First-principles data

## Sc2Fe (P-1)
r²SCAN results
magnetic moment: 0.00 μB/atom

## VBr4 (P-42m)
r2SCAN+U+rVV10 results
magnetic moment: 0.00 μB/atom

## VMn4Ga (C2/m)
r²SCAN results
magnetic moment: 0.00 μB/atom

## ZnNi (Pm-3m), fixed NiNb cell
HISS results
magnetic moment: 0.23 μB/atom

## CoTi4P6O24 (R-3)
r2SCAN+U results
magnetic moment: 0.09 μB/atom

## L12 MnPt3 (Pm-3m), spins tetrahedral
GGA-PBEsol results
magnetic moment: 0.00 μB/atom
measured: MnPt3 (Cu3Au type, Pm-3m): saturation moment per atom = 1.03 μB (77 K)

## ZrFeSb (P63mc)
GAM results
magnetic moment: 0.50 μB/atom

## Ni2In-type GaPtMn
r2SCANh results
magnetic moment: 1.42 μB/atom
measured: saturation moment per atom = 1.1 μB (single crystal, 2 K, SQUID-VSM magnetometry)

## TlNiGaO4 (Imma)
r2SCAN+U results
magnetic moment: 0.00 μB/atom

## La4ZnTe3 (R-3m)
rev-vdW-DF2 results
magnetic moment: 0.00 μB/atom

## BiVO3 (Pnma), (100) face, thickness t = 5.6 Å
LDA+U results
magnetic moment: 0.38 μB/atom

## Ag2ZnSiTe4 (I-4)
HSE results
magnetic moment: 0.00 μB/atom

## ZnN2H4Te (P21)
r2SCAN+D4 results
magnetic moment: 0.00 μB/atom

## Ti4GeN2 (Cmcm)
r²SCAN results
magnetic moment: 0.00 μB/atom

## Bi2MnSnS6 (Pmn21)
r2SCAN+rVV10 results
magnetic moment: 0.00 μB/atom

## CuFeO3 (P-1)
r2SCAN+U+rVV10 results
magnetic moment: 0.00 μB/atom

## SnGaCr4N2 (P-6m2)
r²SCAN results
magnetic moment: 0.00 μB/atom

## L12 Pd3V, (001)-plane biaxial strain: -1%
rSCAN results
remark: doubtful: the cells may be in different spin or electronic states, so their differences needn't come from the stated change
magnetic moment: 0.35 μB/atom

## IrPb2CaO6 (P21/c)
r²SCAN results
magnetic moment: 0.00 μB/atom

## Fe3GaZn2 (P6/mmm)
HSE results
remark: not the ground state
magnetic moment: 0.00 μB/atom

## 1T-TiSe2 (P-3m1)
r2SCAN+rVV10 results
magnetic moment: 0.00 μB/atom

## RbVBr3 (P63/mmc)
mTASK results
remark: not the ground state
magnetic moment: 0.60 μB/atom

## GaCoIr2 (P4/mmm)
r²SCAN results
magnetic moment: 0.76 μB/atom

## B26C (P-42m)
SCAN results
magnetic moment: 0.00 μB/atom